r²SCAN run on Ba₂CoAuN (space group P4/mmm, #123) finished: elastic constant (C11) = 104 GPa, elastic constant (C12) = 32.8 GPa, elastic constant (C13) = 20.9 GPa, elastic constant (C33) = 204 GPa, elastic constant (C44) = 18.7 GPa, elastic constant (C66) = 18.4 GPa
r²SCAN run on YCoSn (space group Pnma), (100) surface, ending in Y over Co finished: surface energy = 1.41 J/m2
r²SCAN run on Ti₂PtAu (space group P4/mmm, #123) finished: plasma frequency = 5.24 eV, rms Fermi velocity = 4.90 ×10⁵ m/s, resistivity times mean free path = 9.13 ×10⁻¹⁶ Ω m², lowest plasma frequency = 4.93 eV, highest plasma frequency = 5.38 eV, resistivity times mean free path along best axis = 8.70 ×10⁻¹⁶ Ω m²
r2SCAN+rVV10 with HSE06 band edges run on Rb₆InP₃S₁₄ (space group C2/c, #15), chlorine substitutional on sulfur, site 8f at 0.07 0.05 0.35, in the growth that favours it most finished: formation energy with Fermi level at valence band top (charge +1) = -0.06 eV, formation energy with Fermi level at valence band top (charge 0) = 1.53 eV, formation energy with Fermi level at valence band top (charge -1) = 3.25 eV
ωB97X run on HfZrGe2O8 (space group I-4m2) finished: theoretical smallest direct gap = 11.53 eV
r2SCAN+rVV10 run on KAgZnCl4 (space group P21/m) finished: electron effective mass = 0.42 m_e
LDA run on Y₄PbPTe₂ (space group Imma, #74) (remark: doubtful: it includes the strain energy of another functional's geometry) finished: formation energy = -1.22 eV/atom
mBEEF run on Bi (space group I4/mmm, #139) (remark: doubtful: it relaxed to a cell whose proportions differ from the given one's by over 8%) finished: volume = 30.5 Å³/atom [experimental value: Bi (R-3m): volume = 35.38 Å³/atom (diffraction)]
r²SCAN run on Pd₄Au₂Sn (space group P1, #1) finished: mean Bader basin volume (Pd) = 15.9 Å³, mean Bader basin volume (Au) = 17.8 Å³, mean Bader basin volume (Sn) = 15.6 Å³
r2SCAN+U run on K₂CrOF₅ (space group Cmcm, #63) finished: bulk modulus = 23 GPa
r2SCAN + SOC run on AgNO₃ (space group R3m, #160), holes finished: highest power factor over relaxation time (300 K) = 24 ×10¹⁰ W/(m K² s), highest power factor over relaxation time (600 K) = 39 ×10¹⁰ W/(m K² s), highest power factor over relaxation time (900 K) = 41 ×10¹⁰ W/(m K² s)
OFR2 run on β-PbF₂ finished: lattice constant a = 5.887 Å [experimental value: a = 6.002 Å (diffraction)]